First-principles data

Task: estimate the PBEsol result for zincblende CdS (F-43m) (at a pressure of 2 GPa) (remark: doubtful).
Answer: linear CTE α_avg (300 K) 1.012 ppm/K
Experiment gives CdS (hexagonal, P63mc) at ambient pressure a linear thermal expansion coefficient of 4 10⁻⁶/K (300 K).

Task: estimate the PBE result for rocksalt RbCl (at a pressure of 0.5 GPa) (remark: doubtful).
Answer: linear CTE α_avg (300 K) 34.69 ppm/K and average Grüneisen parameter at 300 K 1.562
Experimentally, RbCl (Fm-3m) at ambient pressure has a linear thermal expansion coefficient of 38.13 10⁻⁶/K (powder, 293 to 463 K, X-ray diffraction). Experimentally, RbCl (rock salt, Fm-3m) at ambient pressure has a Grüneisen parameter of 1.618 (300 K).